Simulation summary

Within optB86b-vdW, 3R-ZIS is found to have a net magnetic moment μ of 0.0 μB/atom.

KPbFe2O3F3 in R32 was studied in r2SCAN+U, where its net magnetic moment μ equals 0.0 μB/atom.

Within r2SCAN+rVV10, monoclinic Rb2CoO3 in C2/m, no. 12 is found to have a min(E_non-FM) − EFM of -383 meV per magnetic atom.

rock-salt zirconium mononitride (under biaxial strain of -2.25% in the (001) plane) was studied in PBEsol, where its ρ(300 K) equals 10 micro-ohm cm. As measured, unstrained ZrN (fcc, Fm-3m) has a resistivity of 21 μΩ cm.

cubic barium chloride was studied in PET-OMAD-S (machine-learned potential), where its Voigt-Reuss-Hill Poisson ratio ν_VRH equals 0.374, its longitudinal wave speed cL in a polycrystal equals 3.457 km/s, its transverse elastic wave velocity in the polycrystal equals 1.552 km/s and its Debye temperature from elastic wave velocities equals 164.6 K.

tetragonal Fe2VAl in P4/mmm, no. 123 was studied in PBEsol, where its ΔHf equals -0.4 eV per atom.

Within optB88-vdW, rock-salt strontium selenide in Fm-3m, no. 225 (under biaxial strain of -2.4% in the (001) plane) is found to have an energy difference ΔE with respect to the unstrained lattice of 14.36 meV/atom and an average in-plane stress (tensile positive) of -3.273 GPa.

NaNbTe2 in P63/mmc was studied in HSE06, where its calculated min. direct gap equals 1.18 eV.

hexagonal HfHgZn in P63/mmc, no. 194 was studied in PBEsol, harmonic, where its PBEsol frequency of the lowest zone-center optical mode (imaginary given as negative) equals 31 cm^-1, its GGA-PBEsol frequency of the top Gamma-point phonon excluding the LO shift equals 200 cm^-1, its min ωph(q) over cell-doubling q (PBEsol, < 0 if imaginary) equals 32 cm^-1, its most negative imaginary-mode wavenumber calculated with the PBEsol functional (0 if none) equals 0 cm^-1, its highest phonon frequency calculated with PBEsol equals 208 cm^-1 and its mean vibrational frequency calculated with the PBEsol functional equals 111 cm^-1.

Within PBE+D3, rhombohedral ordered Mg0.5Zn0.5O in R3m, no. 160 (uniaxial strain ∥ [11-20]: +0.75%) is found to have an average volume per atom of 12 Å³/atom.

Within r2SCAN+rVV10, trigonal CuTa2S4 in P3m1, no. 156 is found to have an average volume per atom of 18 Å³/atom.

Within r2SCAN+rVV10, KAgI2 in I4/mcm is found to have a net magnetic moment μ of 0.0 μB/atom.

orthorhombic Tb3Te4Br in Pnma, no. 62 was studied in r²SCAN, where its ΔHf equals -1.6 eV per atom.

tetragonal strontium fluoride in P4/nmm, no. 129 was studied in r²SCAN, where its net magnetic moment μ equals 0.0 μB/atom.

Within PBEsol, a (110)-oriented tetragonal LiCaMg2 surface in P4/mmm, no. 123 (5.1 Å thick film) (remark: doubtful) is found to have a near-Fermi-level density of states (DOS, window half-width ≈ 0.2 eV) of 0.727 states/eV per atom.

olivine MnFeSiO4 was studied in r2SCAN+U, where its net magnetic moment μ equals 0.0 μB/atom.

trigonal Ag2ScInS4 in P3m1, no. 156 was studied in r2SCAN+rVV10, where its crystal density equals 4.99 g/cm3, its decomposition energy (negative if stable) equals 11 meV/atom and its energy of cohesion equals 4.17 eV per atom.

Within PBEsol+D3(BJ), wurtzite silicon carbide is found to have an average volume per atom of 10 Å³/atom. Experimentally, it has a volume of 10.34 Å³/atom (diffraction).

Fe7ZnC in I-4m2 was studied in r²SCAN, where its average volume per atom equals 11 Å³/atom.

triclinic CaSnP2Se6 in P1, no. 1 was studied in r²SCAN, where its average volume per atom equals 26 Å³/atom.

cubic LiIr2Ga in Fm-3m, no. 225 was studied in PBEsol with the coupling to phonons, where its γ equals 12.35 mJ/(mol K²).

hexagonal Pd2Ge was studied in r²SCAN, where its crystal density equals 10.50 g/cm3, its decomposition energy (negative if stable) equals -65 meV/atom, its energy of cohesion equals 4.55 eV per atom and its density of states at the Fermi level equals 0.21 per eV per atom. Measurements on it find a density of 10.69 g/cm³ (Fe2P type, X-ray density).

orthorhombic Mn2CrCl6 in Pnnm, no. 58 (transition: Néel) was studied in r2SCAN+U fit to orders, Monte Carlo, where its Néel temperature TN from a fit to the energies of magnetic orderings equals 69 K.

HgPo in Fm-3m was studied in isotropic Eliashberg theory in PBEsol, with spin-orbit coupling, where its isotropic Eliashberg Tc with SOC equals 3.8 K.